Simulation summary

Within PBEsol, zinc-blende aluminium phosphide (+1% axial strain in the [001] direction) is found to have a density ρ of 2.343 g/cm3, a mean NN distance of 2.372 Å, a min. Al–1NN distance of 2.372 Å, a largest Al–ligand distance in the first coordination shell of 2.372 Å and a mean ε_trans of -0.337 %. In the lab, unstrained AlP (cubic, F-43m) shows a density of 2.4 g/cm³ (300 K).
Within r2SCAN, FeVN2 (P63/mmc, hexagonal) is found to have a largest atomic magnetic moment of 3.36 μB and a saturation magnetisation μ_0M_s of 1.31 T.
orthorhombic magnesium tin nitride (temperature: 300) was studied in r2SCAN+rVV10, where its maximum directional lattice thermal conductivity at 300 K from the Boltzmann transport equation with r2SCAN equals 49.02 W/(m·K), its isotope-pure κph at T = 300 K, averaged over directions (BTE, r2SCAN) equals 49.39 W/(m·K), its τ_4ph⁻¹/τ_tot⁻¹ for heat-carrying modes (r2SCAN-BTE, T = 300 K) equals 3 % and its Λ at κ_cum/κL = 0.5 (r2SCAN phonon BTE, 300 K) equals 400.0 nm.
Be(OH)F (Pna21, orthorhombic) (gap: G0W0, wavelength: 157, thickness: 500) was studied in r2SCAN+rVV10, where its calculated Kane parameter Ep for the transition across the lowest direct bandgap equals 1.60 eV.
Within r2SCAN, Cu2GaAlS4 (P-4m2) is found to have a ΔEf of -0.83 eV per atom.
Within r2SCAN, Li4Ba (I4/mmm, tetragonal) is found to have a volume per atom of 31.9 Å³/atom. In the lab, Li4Ba (P63/mmc) shows a volume of 30.88 Å³/atom (293 K, diffraction).
Cs4Ni3RhO8 (Amm2, orthorhombic) was studied in r2SCAN (remark: the magnetic order is undecided), where its largest atomic magnetic moment equals 1.22 μB, its saturation magnetisation μ_0M_s equals 0.00 T and its min(E_non-FM) − EFM equals -0.5 meV per magnetic atom.
ordered Cd0.5Hg0.5S (P3m1, trigonal) was studied in PBE, where its calculated energy gap equals 0.19 eV.
Li5Rh3O8 (R-3m, rhombohedral) was studied in r2SCAN, where its density ρ equals 5.40 g/cm3, its decomposition energy (negative if stable) equals 5 meV per atom, its cohesive energy equals 4.49 eV per atom and its N(EF) equals 0.06 per eV per atom.
Within HSE06, SrTeO3 (strontium tellurite) (P21/m, monoclinic) is found to have a calculated smallest direct gap of 3.12 eV.
Within HSE06, Li4Cr3MoO8 (R-3m, rhombohedral) is found to have a magnetic moment of 0.00 Bohr magnetons per atom.
Within HSE06@PBE, R-niobium(V) oxide (C2/m, monoclinic) (uniaxial ε_[010] = +1.5%, ε⊥ = 0) is found to have a calculated energy gap of 4.01 eV. Experiment gives unstrained Nb2O5 (phase not stated) a band gap of 3.4 eV (approximate).
MgRh2O4 (Fd-3m) (on the lattice of MgAl2O4) was studied in PBEsol (remark: doubtful), where its orientationally averaged effective hole mass (harmonic average) equals 3.696 mₑ.
Within r2SCAN, LaPtAl (P213) is found to have a ΔEf of -1.10 eV per atom.
Within LDA, LiC (Immm, orthorhombic) (at 4 GPa) is found to have a volume per atom of 10.0 Å³/atom. Measurements on LiC (Immm) at ambient pressure find a volume of 11.99 Å³/atom (diffraction).
Within r2SCAN, Ba2Mn2CoAs2O2 (I4/mmm, tetragonal) is found to have a ΔEf of -1.43 eV per atom.